Calculated properties

1. Cd2Hg3STe4 (#160): r2SCAN meta-GGA formation energy from the elements -0.36 eV per atom
2. In2MoS2 (P-6m2): vdW-DF-cx formation energy from the elements -0.52 eV per atom
3. CaZr3N4 (Pm-3m): r2SCAN+rVV10 formation energy from the elements -1.89 eV per atom
4. double perovskite Ba2CoO6W: PBE+U formation energy from the elements -2.54 eV per atom
5. NP5W6 (#189): mBEEF formation energy from the elements -0.13 eV per atom
6. Pt8Ta (#139): DFT (PBEsol) formation energy from the elements -0.43 eV per atom
7. YMnB (P4/nmm): r2SCAN meta-GGA formation energy from the elements -0.32 eV per atom
8. Cu2ZnZrSe4 (Aem2): PET-OMat-S (machine-learned potential) formation energy from the elements -0.58 eV per atom
9. C3H8S2 (#14): r2SCAN+rVV10 formation energy from the elements -0.13 eV per atom
10. AsHfTe (#71): r2SCAN meta-GGA formation energy from the elements -0.90 eV per atom
11. Nb3Ga2C (P4132): r2SCAN meta-GGA formation energy from the elements -0.52 eV per atom
12. B2Li2Se5 (#63): HSE06+D3 formation energy from the elements -0.56 eV per atom
13. AgCl8H2Pb (#2): r2SCAN+rVV10 formation energy from the elements -0.71 eV per atom
14. GaP3Se4Y8 (#166): r2SCAN meta-GGA formation energy from the elements -1.88 eV per atom
15. RhSi (P21/c): PBE0 formation energy from the elements -1.07 eV per atom; vs expt.: RhSi (P213): formation enthalpy -122.17 kJ/mol
16. CuMgP4Si2 (#82): r2SCAN meta-GGA formation energy from the elements -0.30 eV per atom
17. Ba6Mn5OS15 (C2221): r2SCAN meta-GGA formation energy from the elements -1.59 eV per atom
18. Ir10TaV (#44): r2SCAN meta-GGA formation energy from the elements -0.34 eV per atom
19. IrPdZnZr (#216): r2SCAN meta-GGA formation energy from the elements -0.70 eV per atom
20. β-Ba2O4Ti: DFT (PBEsol) formation energy from the elements -3.09 eV per atom; vs expt.: formation enthalpy -2243 kJ/mol
21. ZrSnSe3S (Pmn21): r2SCAN+rVV10 formation energy from the elements -0.99 eV per atom
22. AlTa2Zn (#38): r2SCAN meta-GGA formation energy from the elements -0.17 eV per atom
23. Hf3N7Y3 (#63): r2SCAN+rVV10 formation energy from the elements -2.00 eV per atom
24. CoGa2Y5 (#55): r2SCAN meta-GGA formation energy from the elements -0.39 eV per atom
25. FeMn3Ti4 (#139), I4/mmm atomic arrangement with 42% mixed pairs: DFT (PBEsol) formation energy from the elements -0.34 eV per atom
26. K4HgAs2 (R-3m): HSE06+D3 formation energy from the elements -0.50 eV per atom
27. D023 Al3Zr: WC (remark: doubtful: it includes the strain energy of another functional's geometry) formation energy from the elements -0.50 eV per atom; vs expt.: formation enthalpy -196 kJ/mol, or -0.5079 eV/atom (Knudsen effusion)
28. S8Sn2TiV (#10): MS-PBEl (remark: doubtful: it includes the strain energy of another functional's geometry) formation energy from the elements -0.62 eV per atom
29. La2Ir5Ga2 (R-3m): r2SCAN meta-GGA formation energy from the elements -0.76 eV per atom
30. NaAuS2 (Pmmm): PET-OMat-S (machine-learned potential) formation energy from the elements -0.46 eV per atom
31. Ti5Si (Cmmm): DFT-LDA (remark: doubtful: it includes the strain energy of another functional's geometry) formation energy from the elements -0.29 eV per atom
32. Li3N3Np (#221): r2SCAN meta-GGA formation energy from the elements -1.08 eV per atom